Compound, Symmetry, System, Functional, Remark, Result, expt.
titanium copper phosphide TiCu₂P₂, P3̄m1, (011̄1) slab, RPBE, -, adsorption energy of H by RPBE 0.61 eV, -
K₂IF₂, I4/mmm, -, r2SCAN+rVV10, -, density 3.45 g/cm³; cohesive energy 3.34 eV/atom, -
mercury oxide Hg₂O, C2/c, -, r²SCAN, -, theoretical band gap 1.0 eV, -
ZnTe, F-43m, -, HSE, -, theoretical band gap 2.3 eV, band gap 2.26 eV
rhombohedral LiNbO₃, R3c, biaxially strained by -1.5% in the (101̄0) plane, HSE06@PBE, -, theoretical smallest direct gap 5.452 eV, "unstrained LiNbO3 (R3c): smallest direct gap 3.9 eV (single crystal, 298 K, direct transition)"
CaI2, P-3m1, -, vdW-DF-cx, -, formation energy -1.7 eV/atom, "formation enthalpy -533.5 kJ/mol (single crystal, 298 K)"
NaBeAlF6, P-31c, -, r²SCAN, -, formation energy -3.5 eV/atom, -
TlSbTe2, R-3m, -, GGA-PBE, -, theoretical band gap 0.2 eV, -
Na₂H₆SnO₆, R3̄, "sheet, thickness 1 layer", r2SCAN+D3(BJ), doubtful: it includes the strain energy of another functional's geometry, cleavage energy 0.5 J/m2, -
KZnN, Cmcm, -, r²SCAN, -, formation energy -0.1 eV/atom, -
niobium telluride NbTe₃, P2₁/m, -, r2SCAN+rVV10, -, width of the hyperbolic range of photon energy 0.26 eV; chroma C* 6; lightness L* 70; redness a* 2; yellowness b* -6; least plasma energy over polarisations 1.06 eV, -
AlBP₂, P4̄m2, -, GGA-PBEsol, -, volume 16 Å³/atom, -
CsTaOF₄, P4/m, -, r2SCAN+rVV10, -, density 5.21 g/cm³; cohesive energy 5.66 eV/atom, -
lead copper fluoride Pb₂CuF₆, Cmce, -, r²SCAN, -, net magnetic moment 0.1 μB/atom, -
Cu2GaAlO4, P-3m1, +2% biaxial strain in the (0001) plane, r²SCAN, without LO-TO splitting, highest zone-center phonon frequency 781 cm-1, -
TlF, Fm-3m, -, HSEsol, -, theoretical least direct gap 2.79 eV; density 8.75 g/cm³, TlF (Pbcm): density 8.23 g/cm³ (277 K)
sodium oxide Na₂O, Fm3̄m, "-3% [001] uniaxial strain, lateral dimensions fixed", LAK, -, theoretical band gap 2.8 eV, -
intermetallic W₃Re₂, R3̄m, -, SevenNet-l3i5 (machine-learned potential), -, elastic constant C44 80.76 GPa; Poisson's ratio (Hill average) 0.379; longitudinal speed of sound in a polycrystal 4.843 km/s; transverse speed of sound in a polycrystal 2.139 km/s; elastic Debye temperature 287.1 K, -
calcium platinum arsenide CaPtAs, I4₁md, -, "PBEsol, at 300 K with vibrations", -, volume at 300 K with vibrations by PBEsol 21.12 Å³ per atom, -
Rb2SiF6, Fm-3m, -, r²SCAN, -, density 3.526 g/cm³; mean distance to the nearest neighbour 1.989 Å; lattice constant a 8.386 Å; mean distance from the Rb site to its 12 nearest neighbours 2.991 Å, "density 3.33 g/cm³, a = 8.47 Å (J1_1 (K2PtCl6 type), diffraction)"
gallium arsenide GaAs, -, -, GGA-PBEsol, -, mean lattice thermal conductivity at 300 K 36.25 W/(m K); mean lattice thermal conductivity at 300 K with a single isotope of each element 36.99 W/(m K), "thermal conductivity 0.44 W/(cm K) (zincblende, 300 K)"
rock-salt KBr, -, at 1.5 gigapascals, PET-OMAD-S (machine-learned potential), -, volume 32 Å³/atom, KBr (Fm-3m) at ambient pressure: volume 35.69 Å³/atom (diffraction)
BaAlSiH, P3m1, -1.6% uniaxial strain along [0001], GGA-PBEsol, -, mean transverse strain 0.270 %, -
β-Sn, I4₁/amd, at 1.5 gigapascals, r²SCAN, -, theoretical band gap 0.0 eV, "Sn (I41/amd) at ambient pressure: band gap 0 eV (a metal, no gap)"